DFT results

r2SCAN predicts that rhombohedral Ca2Pt3Si (R-3m, No. 166) has a crystallographic density D_x of 10.72 g cm⁻³, an energy of cohesion of 5.38 eV/atom and a N(E_F) of 0.44 per eV per atom.
optB86b-vdW predicts that 3R-MoSe2 has a sliding energy barrier of 1.84 meV/Å² and a barrier height for layer gliding (at the higher-barrier gap where there are two) of 1.84 meV/Å².
r2SCAN predicts that hexagonal YbCuP (P-62m, No. 189) has an E_f of -1.0 eV/atom.
r²SCAN+D4 gives rhombohedral GeI2 (R-3m, No. 166) an electron effective mass m* of 0.36 m0.
r2SCAN predicts that cubic CaPtZn (F-43m, No. 216) has a crystallographic density D_x of 7.46 g cm⁻³, an energy of cohesion of 3.69 eV/atom and a N(E_F) of 0.41 per eV per atom.
BEEF-vdW gives rhombohedral Ni3In2Se2 (R-3m, No. 166) (compare: mixture) an E_f (BEEF-vdW) of -0.290 eV/atom, a Bayesian error estimate for the energy of formation (BEEF-vdW) of 0.065 eV/atom, an ensemble spread of the energy of decomposition into competing phases of 54 meV/atom and a fraction of ensemble samples in which its formation from the competing phases is energetically favourable of 44 %.
r²SCAN+rVV10 gives GaAs ((111)-plane biaxial strain: -3%) a harmonic mean of the directional hole effective masses of 0.143 m0, an energy relative to the unstrained structure of 23.97 meV/atom and a mean biaxial stress (tension positive) of -6.012 GPa. When unstrained GaAs (F-43m) is measured, the hole mass is 0.5 m_e (averaged).
r²SCAN+rVV10 predicts that orthorhombic ordered W0.5Mo0.5PI (Pmc21, No. 26) has a N(E) within ~0.4 eV of E_F of 0.547 states/eV per atom.
r²SCAN0 gives LiBeCl3 (Cc) a net magnetization of 0.0 μ_B/atom.
r2SCAN predicts that orthorhombic Ba5PdAlPb (Fmmm, No. 69) has a crystallographic density D_x of 5.23 g cm⁻³, an energy of cohesion of 3.05 eV/atom and a N(E_F) of 0.70 per eV per atom.
r²SCAN+rVV10 gives orthorhombic Ag5PS4Cl2 (Amm2, No. 38) a cell volume per atom of 21 Å³/atom. When it is measured, the volume is 21.53 Å³/atom (diffraction).
r²SCAN+rVV10 predicts that CsTlPdF6 (F-43m) has a net magnetization of 0.0 μ_B/atom.
LDA gives In2Ni (I4/mcm) (remark: without LO-TO splitting) a highest Γ-point phonon frequency of 221 cm⁻¹.
PET-OMAD-S (machine-learned potential) gives trigonal HgZn2Se2Te (P3m1, No. 156) a minimum optical phonon frequency ω_min at the Γ point (imaginary modes negative) of 25.83 cm⁻¹.
r²SCANh predicts that trigonal BaCa2N2 (P-3m1, No. 164) has a net magnetization of 0.0 μ_B/atom.
PET-OMAD-S (machine-learned potential) predicts that cubic MoNiAl2 (Fm-3m, No. 225) (remark: without LO-TO splitting) has a highest Γ-point phonon frequency of 326 cm⁻¹.
r2SCAN gives triclinic LiPbP3O9 (P-1, No. 2) a net magnetization of 0.0 μ_B/atom.
HSE06 predicts that triclinic Tl3MoO4(HSeO3)·2H2O (P1, No. 1) has a calculated direct gap E_g^dir of 4.46 eV and a calculated band gap in the presence of spin-orbit coupling of 4.10 eV.
r²SCANh gives LiRhSeS (P-3m1) a calculated direct gap E_g^dir of 1.81 eV and a crystallographic density D_x of 5.46 g cm⁻³.
r²SCAN+rVV10 predicts that cubic Rb2TlSbSe3 (P213, No. 198) has a crystallographic density D_x of 5.05 g cm⁻³, an E_compound − E_competing phases of -2 meV/atom and an energy of cohesion of 3.02 eV/atom.
AM05 gives tetragonal TiH2 a N(E) within ~0.2 eV of E_F of 0.381 states/eV per atom.
PET-OMAD-S (machine-learned potential) predicts that trigonal SnSi4C3Ge2 (P3m1, No. 156) has a cell volume per atom of 15 Å³/atom.
PBEsol predicts that hexagonal InTi4N3 (P63/mmc, No. 194) has a cell volume per atom of 12 Å³/atom.
PBEsol gives zinc-blende BeS (F-43m, No. 216) (+2.4% [111] uniaxial strain, lateral dimensions fixed) an average nearest-neighbour interatomic distance of 2.111 angstrom, a min. Be–1NN distance of 2.111 angstrom and a maximum distance from Be to its first-shell neighbors of 2.137 angstrom.
rev-vdW-DF2 predicts that rhombohedral CaCN2 (R-3m, No. 166) has a net magnetization of 0.0 μ_B/atom.
HSE06 gives brucite-type H2NiO2 a largest atomic spin magnetic moment of 1.739 Bohr magnetons. When it is measured, the ordered moment is 2 μB (beta, brucite type, powder, for Ni, neutron diffraction).
r²SCAN+rVV10 predicts that Pb (Fm-3m) has a crystallographic density D_x of 11.30 g cm⁻³, an energy of cohesion of 3.10 eV/atom and a N(E_F) of 0.48 per eV per atom. Measurements on it find a density of 11.34 g/cm³ (cast) and a cohesive energy of 2.03 eV per atom (0 K).
r2SCAN gives tetragonal ReAlGe (I4mm, No. 107) a net magnetization of 0.0 μ_B/atom.
r2SCAN predicts that monoclinic BaSiAs2 (C2/c, No. 15) has a cell volume per atom of 27 Å³/atom.
r²SCAN+U predicts that orthorhombic KCoFeF7 (Imma, No. 74) has a cell volume per atom of 15 Å³/atom.
PW91 predicts that MgGeN2 (R-3m) (-1.5% biaxial strain in the (0001) plane) has an electron effective mass m* of 0.40 m0.
r2SCAN gives cubic BiScKr2F6 (Fm-3m, No. 225) an ε(0) of 17.